First-principles data

a learned potential, harmonic, on a structure that the potential relaxed and DFT didn't predicts that NaAlF4 (sodium tetrafluoroaluminate) in Pnma, No. 62 has a ratio of the lowest phonon gap's upper edge to its lower (1 if there is no gap) by a learned potential of 1, a zero-point energy by a learned potential of 62.0 meV per atom and a vibrational entropy at 298 K by a learned potential of 127.2 J/(mol K). PBEsol, harmonic predicts that Mg4CaGe3 in P4/mmm, No. 123 (element: Ca) has a ratio of the lowest phonon gap's upper edge to its lower (1 if there is no gap) by PBEsol of 1.11, a zero-point energy by PBEsol of 32.4 meV per atom, a vibrational entropy at 298 K by PBEsol of 264.8 J/(mol K), a mean frequency of Ca's vibrations by PBEsol of 107 cm⁻¹, a mean force constant of Ca by PBEsol of 29 N/m and a root-mean-square displacement of Ca along one axis at 0 K by PBEsol of 0.0646 Å. PET-OMAD-S (machine-learned potential) predicts that PtZrGe in F-43m, No. 216 has a lowest optical phonon at the zone centre (negative if imaginary) of 177.2 cm⁻¹, a mean linear thermal expansion coefficient at 300 K of 6.578 10⁻⁶/K, a mean Grüneisen parameter at 300 K of 1.459, a heat capacity at constant pressure at 300 K of 71.43 J/(mol K) and an entropy at 298.15 K of 101.61 J/(mol K). DFT (PBEsol) predicts that PtCd in P-6m2, No. 187 has a lowest optical phonon at the zone centre (negative if imaginary) of 83.62 cm⁻¹, a mean linear thermal expansion coefficient at 300 K of 13.56 10⁻⁶/K, a thermal expansion coefficient across the c axis at 300 K of 16.09 10⁻⁶/K, a thermal expansion coefficient along the c axis at 300 K of 8.511 10⁻⁶/K, a mean Grüneisen parameter at 300 K of 2.749 and a heat capacity at constant pressure at 300 K of 50.96 J/(mol K). PBEsol, quasi-harmonic to first order, at constant pressure, with the electrons' part, if any gives Nb2Zr3Si3C in P63/mcm, No. 193 a heat capacity at constant pressure at 300 K by PBEsol of 195.3 J/(mol K). PBEsol, quasi-harmonic to first order, at constant pressure, with the electrons' part, if any predicts that Zn3Ir4Ge in Im-3m, No. 229 has a heat capacity at constant pressure at 300 K by PBEsol of 195.2 J/(mol K). PET-OMAD-S (machine-learned potential) predicts that NbTi2B6 in R-3m, No. 166 has a mean linear thermal expansion coefficient at 300 K of 6.598 10⁻⁶/K, a mean Grüneisen parameter at 300 K of 1.535, a heat capacity at constant pressure at 300 K of 139.14 J/(mol K) and an entropy at 298.15 K of 94.14 J/(mol K). a learned potential, harmonic, at constant volume, on a structure that the potential relaxed and DFT didn't gives CuTlS in P4/nmm, No. 129 (element: Cu) a harmonic heat capacity at 298 K by a learned potential of 72.0 J/(mol K). DFT (LDA) predicts that alpha-CsCl in Pm-3m has a mean electronic relative permittivity of 3.170, a mean linear thermal expansion coefficient at 300 K of 36.66 10⁻⁶/K, a mean Grüneisen parameter at 300 K of 2.111, a heat capacity at constant pressure at 300 K of 52.38 J/(mol K), an entropy at 298.15 K of 95.92 J/(mol K) and a long-wavelength refractive index (mean over directions) of 1.780. Experimentally, CsCl (Pm-3m) has an electronic permittivity of 2.6 (square of refractive index), a linear thermal expansion coefficient of 53 10⁻⁶/K, a Grüneisen parameter of 2.027 (CsCl type, 293 K), a heat capacity of 52.5 J/(mol K) (bcc, 298 K), a standard entropy of 101 J/(mol K) (298.15 K, evaluated compilation) and a refractive index of 1.6418 (at 589 nm). harmonic phonons (r²SCAN+U, with PBEsol+U's Born charges) gives VLi2O3 in C2/c, No. 15 a mean phonon frequency by r2SCAN+U of 410 cm⁻¹, a top of the phonon spectrum by r2SCAN+U of 931 cm⁻¹, a zero-point energy by r2SCAN+U of 76.2 meV per atom and a harmonic heat capacity at 298 K by r2SCAN+U of 108.0 J/(mol K). r²SCAN+rVV10, harmonic gives Cs2LiLuCl6 in Fm-3m a vibrational entropy at 298 K by r2SCAN of 406 J/(mol K), a lowest phonon among the waves that double the cell (negative if imaginary) by r2SCAN of 38 cm⁻¹, a highest phonon at Γ without the LO shift by r2SCAN of 293 cm⁻¹, a mean phonon frequency by r2SCAN of 134 cm⁻¹, a zero-point energy by r2SCAN of 25.0 meV per atom and a ratio of the lowest phonon gap's upper edge to its lower by r2SCAN with dispersion forces (1 if there is no gap) of 1.33. PBEsol, harmonic, at constant volume gives half-Heusler SnAuMg in F-43m, No. 216 a harmonic heat capacity at 298 K by PBEsol of 71.7 J/(mol K).